First-principles data

Compound & Symmetry & System & Theory & Remark & Result & measured \\
\hline
lithium orthothiophosphate (Li$_{3}$PS$_{4}$) & I4$_{1}$ & - & DFT (r2SCAN) & - & ρ$_{calc}$ 1.86 g cm⁻³; cohesive energy of the solid 3.45 eV per atom & - \\
Bi$_{2}$ThO$_{4}$F$_{2}$ & C2/m & - & DFT (r2SCAN) & - & ρ$_{calc}$ 8.94 g cm⁻³; cohesive energy of the solid 5.28 eV per atom & - \\
Pd$_{2}$TiTe$_{2}$ & I-42d & - & r2SCAN+rVV10 & without LO-TO splitting & highest Γ-point phonon frequency 247 cm⁻¹ & - \\
SrSb$_{2}$SeF & I4/mmm & - & DFT (r2SCAN) & - & spectral width of the transparent region above the lowest plasmon frequency 0.00 eV; width of the energy window where the principal components of Re ε differ in sign 1.45 eV; C* value in CIELAB colour space 12; L* value 83; a* -1; CIE b* 12 & - \\
γ-titanium aluminide & - & at 8 gigapascals & PET-OMAD-S (machine-learned potential) & without LO-TO splitting & highest Γ-point phonon frequency 348 cm⁻¹ & - \\
Ca$_{2}$MgN$_{2}$ & I4/mmm & - & hybrid DFT (HSE06) & - & calculated energy band gap 0.37 eV & - \\
Au$_{3}$Cd & P6$_{3}$/mmc & - & DFT (r2SCAN) & - & ρ$_{calc}$ 16.21 g cm⁻³; cohesive energy of the solid 2.99 eV per atom; density of states at the Fermi level 0.247 per eV per atom & - \\
Ca2Zn2Br & P63/mmc & - & r2SCAN+rVV10 & - & max. eigenvalue of the ω$_{p}$ tensor 4.57 eV; largest minus smallest principal plasma frequency 4.04 eV & - \\
BaCo$_{2}$Ge$_{2}$O$_{7}$ & C2/c & - & DFT (r2SCAN) & - & volume 14.0 Å³/atom & - \\
TiHfCN & P4/mmm & - & DFT-PBEsol & - & frequency of the lowest Γ-point optical mode (negative values denote imaginary frequencies) 227.1 cm⁻¹; 300 K lattice-scattering resistivity in the basal plane 14.60 μΩ cm; phonon-limited resistivity along the c axis at 300 K 14.79 μΩ cm; electron-phonon coupling constant λ 0.482; 300 K electron mean free path 7.421 nm & - \\
CsNaSn2O3 & R32 & - & r2SCAN+rVV10 & - & ΔH$_{f}$ -1.59 eV per atom & - \\
O3-NaScO$_{2}$ & R-3m & (0001) biaxial strain, ε = +3% & DFT-PBEsol & - & static dielectric constant κ 20.2 & - \\
vacancy-ordered double perovskite cesium hexachlorotellurate & Fm-3m & - & DFT (r2SCAN) & - & lattice parameter a 10.55 angstrom; ρ$_{calc}$ 3.424 g cm⁻³; average nearest-neighbor distance 2.816 angstrom & a = 10.467 Å (single crystal, 293 K, single-crystal X-ray diffraction), density 3.5 g/cm³ (K2PtCl6 type, 298 K, pycnometry in CCl4) \\
cubic potassium antimonide & - & - & DFT-PBEsol & - & frequency of the lowest Γ-point optical mode (negative values denote imaginary frequencies) 63.91 cm⁻¹; birefringence (n$_{e}$ − n$_{o}$) 0.000 & - \\
Pd2TeSe2S & - & sheet & DFT-PBEsol & doubtful: it includes the strain energy of another functional's geometry & ΔH$_{f}$ -0.19 eV per atom & - \\
Ba$_{2}$PBr & Fd-3m & - & r2SCAN+rVV10 & - & ρ$_{calc}$ 4.36 g cm⁻³; energy relative to competing phases -61 meV atom⁻¹; cohesive energy of the solid 4.22 eV per atom & Ba2PBr (anti-α-NaFeO2 type, R-3m): density 4.33 g/cm³ \\
LiHo$_{2}$Ni$_{2}$B$_{6}$ & Cmmm & - & DFT (r2SCAN) & - & ΔH$_{f}$ -0.56 eV per atom & - \\
BaIn$_{2}$Te$_{4}$ & Cccm & - & r2SCAN, of the electrons alone, at long wavelengths & - & optical birefringence 0.428; refractive index (RI) 2.734 & - \\
Bi3SbTe6 & Pm & sheet, 2 layers & rev-vdW-DF2 & - & m$_{h}$* (harmonic average over directions) 0.258 m0 & - \\
ThPtGe & P-6m2 & - & DFT-PBEsol & - & ρ$_{calc}$ 13.20 g cm⁻³; density of states at the Fermi level 0.56 per eV per atom & - \\
AgSb$_{2}$Se$_{3}$Cl & P2$_{1}$/m & - & DFT (r2SCAN) & - & high-frequency dielectric constant ε$_{∞}$ 14.70 & - \\
ordered GaSe$_{0.875}$S$_{0.125}$ & Cm & two-dimensional (2D) nanosheet, 2 layers thick & PBE+D3(BJ) & doubtful & cleaving energy 0.33 J/m2 & - \\
Rb3AuTe & P63/m & - & r2SCAN+rVV10 & - & magnetic moment 0.00 μB per atom & - \\
TlPb$_{3}$Se$_{3}$F & P3m1 & - & r2SCAN with spin-orbit coupling & - & fraction of the CBM spin texture along a single axis (r2SCAN) 50 %; r2SCAN VBM valley splitting 0.000 meV & - \\
Na$_{2}$Ni$_{3}$S$_{4}$ & P1 & - & DFT (r2SCAN) & - & magnetic moment 0.00 μB per atom & - \\
CoPtNi & P3m1 & neutral missing Ni atom (VNi), 27-atom simulation cell & DFT (r2SCAN) & - & D(E) averaged from about 0.4 eV below to about 0.4 eV above E$_{F}$ 0.949 states/eV per atom; spin polarization near the Fermi level -67.26 %; total magnetization of the cell 25.53 μB; highest spin moment of any atom 2.069 μB & - \\
InSn & R-3m & - & DFT (r2SCAN) & - & calculated energy band gap 0.00 eV & InSn (phase not stated): band gap 0 eV (a metal, no gap) \\
CaBe2P2 & P-3m1 & - & DFT (r2SCAN) & - & volume 16.0 Å³/atom & - \\
RbBaNiO3 & Cmce & - & r2SCAN+U & - & highest magnetic moment on any atom 1.81 μB; magnetization 0.00 T; lowest energy among non-FM spin configurations, referenced to FM -155 meV per magnetic atom & - \\
GaSi3P & Pmn21 & - & r2SCAN, averaged at 300 K & - & direction-averaged hole mass 0.43 m0 & - \\
Li$_{6}$AlSi$_{2}$ & P-6m2 & - & DFT (r2SCAN) & - & ΔH$_{f}$ -0.20 eV per atom & - \\
Sr$_{2}$CrO$_{3}$ & Immm & double counting: following, kelvin: 600 & PBEsol+DMFT at 600 K, paramagnetic & - & band gap of the paramagnetic state from DMFT 2.1 eV; largest screened local moment along one axis from paramagnetic DMFT 3.8 μB; maximum instantaneous local moment along a single axis (DMFT) 3.88 μB & - \\